Ti8Ir3Ag intermetallic (P4/mmm) | DFT (LDA) | average volume per atom 15.0 Å³ per atom
orthorhombic scandium tungstate | DFT (r2SCAN) | average volume per atom 18.4 Å³ per atom; vs measured: volume 18.19 Å³/atom (11 K, diffraction)
TlCdAsSe3 (Pmn21) | r²SCAN+rVV10 | average volume per atom 29.7 Å³ per atom
barium zirconium sulfide (Ba2ZrS4) (P2_1/m) | r²SCAN+rVV10 | average volume per atom 30.0 Å³ per atom
CdNpO8Te2 (C2/m) | r²SCAN+rVV10 | average volume per atom 15.1 Å³ per atom
Zn3V2O8 (C2/m) | DFT (r2SCAN) | average volume per atom 12.1 Å³ per atom
zinc aluminum tin nitride (ZnAl2SnN4) (Pm), (001) biaxial strain, ε = -1% | DFT (r2SCAN) | average volume per atom 11.8 Å³ per atom
Mn2ReGeC (P4/mmm) | DFT (r2SCAN) | average volume per atom 12.8 Å³ per atom
gold tin antimonide (AuSn2Sb) (R3m) | DFT (PBEsol) | average volume per atom 25.8 Å³ per atom
yttrium lutetium cobalt germanide (YLuCo4Ge4) (Cmmm) | PET-OMat-S (machine-learned potential) | average volume per atom 15.7 Å³ per atom
VWO4 (P-421m) | r²SCAN+U | average volume per atom 10.9 Å³ per atom
Y2CoPt4Ge3 (P-4m2) | DFT (r2SCAN) | average volume per atom 18.1 Å³ per atom